First-principles data

[DFT-r2SCAN] orthorhombic SrCa3Sb2O in #44: atomic volume = 27.2 Å^3/atom
[DFT-r2SCAN] rhombohedral zinc telluride (ZnTe) in #160: atomic volume = 28.6 Å^3/atom; vs observed: ZnTe (F-43m): volume 28.22 Å³/atom (diffraction)
[DFT-r2SCAN] rhombohedral K2GeTeO6 in #146: modulus of rigidity = 43 GPa, Young's modulus (Y) = 110 GPa
[r2SCAN+rVV10] InCl in P4/nmm: highest hole effective mass in any crystal direction = 1.46 m0, splitting between the top two valence bands at the VBM = 0.61 eV, minimum interband spacing to the next-higher band over near-edge electron states = 0.43 eV, minimum splitting between the top two valence bands near the VBM = 0.39 eV, mean in-plane effective mass of holes m_h* = 0.66 m0
[DFT-PBEsol] orthorhombic Ti8CN3 in #21, at p = 12 GPa: computed band gap E_g = 0.00 eV
[r2SCAN, quasi-harmonic to first order] orthorhombic BaCo2Ge2O7 in #63: r²SCAN orientation-averaged coefficient of linear thermal expansion at 300 K = -1.6 ppm/°C, mode-averaged Grüneisen parameter at 300 K calculated with the r²SCAN functional = -0.19, thermal pressure coefficient αK_T at 300 K calculated with r²SCAN = -0.39 MPa/K, α_a (300 K, r2SCAN) = 6.5 ppm/°C, axial thermal expansivity along b at T = 300 K from r²SCAN = -30.2 ppm/°C, r²SCAN linear thermal expansion coefficient α_c at 300 K = 18.9 ppm/°C
[r2SCAN+U] monoclinic sodium nickel dioxide: enthalpy of formation = -1.34 eV atom⁻¹
[DFT-PBEsol] tetragonal NaMgAs in #129, biaxially strained by +2% in the (001) plane: effective mass of electrons = 0.11 m0
[DFT-PBE] orthorhombic SrCu2SiSe4 in #40: theoretical density = 4.43 g cm⁻³, energy above the convex hull of competing phases = 101 meV/atom, cohesive energy = 3.61 eV atom⁻¹
[PBE+D3(BJ)] tetragonal tin(II) oxide, nanosheet, 2 ML: energy of cleavage = 0.57 J m⁻²
[DFT-HSE06] orthorhombic Cu3AsS4: atomic volume = 18.5 Å^3/atom; vs observed: volume 18.37 Å³/atom (diffraction)
[MACE-MPA-0 (machine-learned potential)] tetragonal BaSc2SnO6 in #123: lowest zone-center optical phonon frequency (negative if imaginary) = -182.0 cm-1
[DFT (LDA)] fluorite CdF2 in Fm-3m: effective mass of electrons = 0.37 m0; vs observed: electron mass 0.4 m_e
[r2SCAN+rVV10] trigonal LiBiSnI6 in #149: Fröhlich polaron coupling constant α_e of conduction-band electrons = 2.36, large-polaron binding energy E_p (electrons) = 42.8 meV, mode-averaged longitudinal polar-optical phonon energy = 18 meV, ε_static (polaron model input) = 43.0
[DFT-PBE] cubic rhenium(VI) oxide in #221, biaxially strained by +1.2% in the (001) plane: computed band gap E_g = 0.00 eV; vs observed: unstrained ReO3 (Pm-3m): band gap 0 eV (metallic, no gap)
[DFT-PBEsol] tetragonal Y3Si6N11 in #100, at p = 9 GPa: atomic volume = 11.1 Å^3/atom